DFT results

NiPbLi$_{2}$O$_{4}$ (P2/c) / r²SCAN+U / formation energy: -1.55 eV atom⁻¹
melt-quenched amorphous InGaZnO (atomic ratio In:Ga:Zn:O = 14.3:14.3:14.3:57.1), substitutional Sr on the Zn site (SrZn), averaged over sites, Fermi level at the valence band maximum, referenced to fcc Sr and hcp Zn / r2SCAN meta-GGA (remark: the same calculation in HSE06 failed its lab check; a learned potential made the glass) / formation energy E^f[X^q] at q = +1: -2.62 eV / formation energy E^f[X^q] at q = 0: -2.60 eV
CuYBaTeSe$_{2}$ (Cmcm) / r²SCAN+rVV10 / E_above_hull: 33 meV/atom / cohesive energy E$_{c}$: 4.80 eV atom⁻¹ / density ρ: 5.68 g/cc / ΔH$_{f}$ (incl. SOC): -1.695 eV atom⁻¹
Nb$_{2}$TaSi$_{6}$ (C222) / r2SCAN meta-GGA / unscreened intraband plasma energy: 3.50 eV / minimum unscreened ħω_p over polarizations: 3.09 eV / lowest plasmon energy ħω_pl: 20.80 eV / percentage of solar radiation absorbed by an opaque slab: 50 % / daylight transmittance of a 10 nm film: 17 % / hyperbolic window width: 0.00 eV
NpYNa$_{2}$Se$_{4}$ (P2/m) / r²SCAN+rVV10 / volume per atom: 25.9 Å³ per atom
Ni$_{3}$Ir (C2/m) / GGA-PBEsol / magnetic moment per atom: 0.41 Bohr magnetons per atom
HfCa$_{2}$S$_{4}$ (Pbam) / r2SCAN meta-GGA / E_above_hull: 24 meV/atom / cohesive energy E$_{c}$: 5.35 eV atom⁻¹ / density ρ: 4.05 g/cc / ΔH$_{f}$ (incl. SOC): -2.160 eV atom⁻¹
melt-quenched amorphous Ge–Sb–Te (36 at.% Ge, 34 at.% Sb and 30 at.% Te) / r²SCAN+rVV10 (remark: a learned potential made the glass) / constant-volume specific heat (harmonic approximation, 100 K): 0.182 J/(g K) / constant-volume specific heat (harmonic approximation, 150 K): 0.208 J/(g K) / constant-volume specific heat (harmonic approximation, 200 K): 0.219 J/(g K) / constant-volume specific heat (harmonic approximation, 250 K): 0.225 J/(g K) / constant-volume specific heat (harmonic approximation, 300 K): 0.228 J/(g K) / constant-volume specific heat (harmonic approximation, 400 K): 0.231 J/(g K)
wolframite-type indium niobate / r2SCAN meta-GGA / Nb NQCC (absolute value): 44.1 MHz / position of the highest-frequency peak in the niobium NQR spectrum: 7.19 MHz
P6$_{3}$/mmc tungsten diselenide (0001)/R$\bar{3}$m bismuth telluride (0001) / r²SCAN+rVV10 with HSE06 band edges / electron barrier from Bi$_{2}$Te$_{3}$ into WSe$_{2}$: 1.39 eV
SnY$_{4}$Sb$_{2}$ (I$\bar{4}$2d) / r²SCAN+rVV10 / site-projected magnetic moment of Y: 0.24 μ_B / site-projected magnetic moment of Sn: -0.06 μ_B / site-projected magnetic moment of Sb: -0.04 μ_B
Cu$_{2}$Pd$_{3}$Sc$_{2}$ (C2/m) / r2SCAN meta-GGA / Sc-3d N(E$_{F}$) per eV per Sc atom: 0.71 / Pd-4d N(E$_{F}$) per eV per Pd atom: 0.14 / Cu-3d N(E$_{F}$) per eV per Cu atom: 0.079
IrZn$_{2}$CuO$_{6}$ (P2$_{1}$/c) / r²SCAN shifted to the HSE06 gap / zero-frequency electronic refractive index: 3.52 / high-frequency dielectric constant ε$_{∞}$: 12.4 / refractive index at 589 nm: 3.14 / zero-frequency electronic birefringence Δn(0): 0.794 / birefringence value (Δn) at λ = 589 nm: 0.365 / threshold energy for direct absorption of 1 per micrometer: 1.29 eV
Ac$_{2}$YLaO$_{6}$ (P2$_{1}$/c) / r2SCAN meta-GGA / average partial charge on lanthanum by Bader partitioning: 2.07 e / average partial charge on yttrium by Bader partitioning: 2.20 e / average partial charge on actinium by Bader partitioning: 2.23 e / average partial charge on oxygen by Bader partitioning: -1.46 e
ScCuS$_{2}$ (P3m1) / r2SCAN meta-GGA / volume per atom: 18.1 Å³ per atom [experiment: volume 18.40 Å³/atom (diffraction)]
P-62m TaN(10-10) on Pnma TiSi(110) / r²SCAN+rVV10 / work per unit area to separate the interface into two free surfaces: 3.50 J/m2 / smallest cross-interface atomic separation: 1.99 Å / ΔΦ (TaN relative to TiSi): -0.654 eV
Ga2TeS4 (I4/m) / r²SCAN+rVV10 / shortest Ga–S bond length: 2.30 Å / shortest Te–S bond length: 2.70 Å
Föppl-structure lithium peroxide, H at an interstitial site (H$_{\mathrm{i}}$), reservoirs: phases into which the host would decompose / r²SCAN with HSE06 band edges / E$_{form}$ (E$_{F}$ at midgap): 0.57 eV
P3$_{2}$21 silica(10$\bar{1}$0) deposited on R$\bar{3}$m sodium bifluoride (11$\bar{2}$0), lattice match 3 / r²SCAN+rVV10 / smallest cross-interface atomic separation: 1.02 Å
HfSiS (P4/nmm) / r2SCAN meta-GGA / incompressibility: 140 GPa
ZrZn$_{6}$Ba$_{6}$S$_{14}$ (I4/mcm) / r²SCAN+rVV10 / rms vibrational amplitude of barium in the c direction at 298 K: 0.108 Å / r.m.s. amplitude of thermal vibration of Ba transverse to the c-axis at T = 298 K: 0.110 Å / rms vibrational amplitude of zinc in the c direction at 298 K: 0.098 Å / r.m.s. amplitude of thermal vibration of Zn transverse to the c-axis at T = 298 K: 0.107 Å / rms vibrational amplitude of zirconium in the c direction at 298 K: 0.067 Å / r.m.s. amplitude of thermal vibration of Zr transverse to the c-axis at T = 298 K: 0.098 Å
LaPdZn (P63/mmc) / r2SCAN meta-GGA / modulus of rigidity: 11.4 GPa / Young's modulus E: 32.5 GPa / Poisson ratio (ν): 0.43 / density ρ: 7.64 g/cc / bulk modulus: 71.5 GPa / Ranganathan–Ostoja-Starzewski anisotropy index: 3.9
Fe$_{3}$B$_{2}$ (P4/mbm), P = 3 GPa / r2SCAN meta-GGA / magnetic moment per atom: 1.35 Bohr magnetons per atom
Al$_{2}$Fe$_{6}$B (Fm$\bar{3}$m) / r2SCAN meta-GGA / saturation magnetization: 1.59 T / spin polarization at E$_{F}$: -62 %
Al$_{2}$CaSiN$_{4}$ (Pmn2$_{1}$) / r2SCAN meta-GGA (remark: signs depend on the cell's orientation) / ionic contribution to the electro-optic coefficient r$_{23}$: 0.51 pm/V / ionic contribution to the electro-optic coefficient r$_{42}$: 0.43 pm/V / ionic contribution to the electro-optic coefficient r$_{51}$: 0.37 pm/V / ionic contribution to the electro-optic coefficient r$_{13}$: 0.36 pm/V
LaLiGe$_{2}$ (Pnma), neutral Ge monovacancy (VGe) (4-fold site), relative to the pure elements, supercell of 32 atoms / AM05 (remark: doubtful: it includes the strain energy of another functional's geometry) / E$_{f}$: 1.88 eV
AgBaSi$_{2}$ (Cmcm) / r2SCAN meta-GGA / Ba-5d N(E$_{F}$) per eV per Ba atom: 0.38 / Ag-4d N(E$_{F}$) per eV per Ag atom: 0.070 / Si-3p N(E$_{F}$) per eV per Si atom: 0.37
Ge$_{4}$SiS$_{6}$ (Cc) / r2SCAN meta-GGA / n for E ∥ (θ = 82° from z, φ = 180° from x): 2.623 / refractive index for light polarized along the b axis: 2.743 / n for E ∥ (θ = 8° from z, φ = 0° from x): 2.811
SrPd5Ge2 (Immm) / r2SCAN meta-GGA / incompressibility: 112 GPa
C$_{38}$H$_{34}$N$_{6}$O$_{2}$ (P$\bar{1}$) / r²SCAN+rVV10 shifted to the HSE06 gap / refractive index n at 22° from [010] (λ = 589 nm): 1.58 / refractive index at 41° from [001] at a wavelength of 589 nm: 1.93 / refractive index at 589 nm in a direction 43° from the a axis: 2.77
F-43m InP(100) on I-42d CdSnP2(100), fit 2 / r²SCAN+rVV10 with HSE06 band edges (remark: not checked against measurements) / hole barrier from InP into CdSnP$_{2}$: -0.06 eV / electron barrier from CdSnP$_{2}$ into InP: 0.12 eV
WNiSrBaO$_{6}$ (F$\bar{4}$3m) / r²SCAN+DMFT at 600 K / DMFT fractional weight of one magnetic ion species in the states at the poorer gap edge: 0.00 %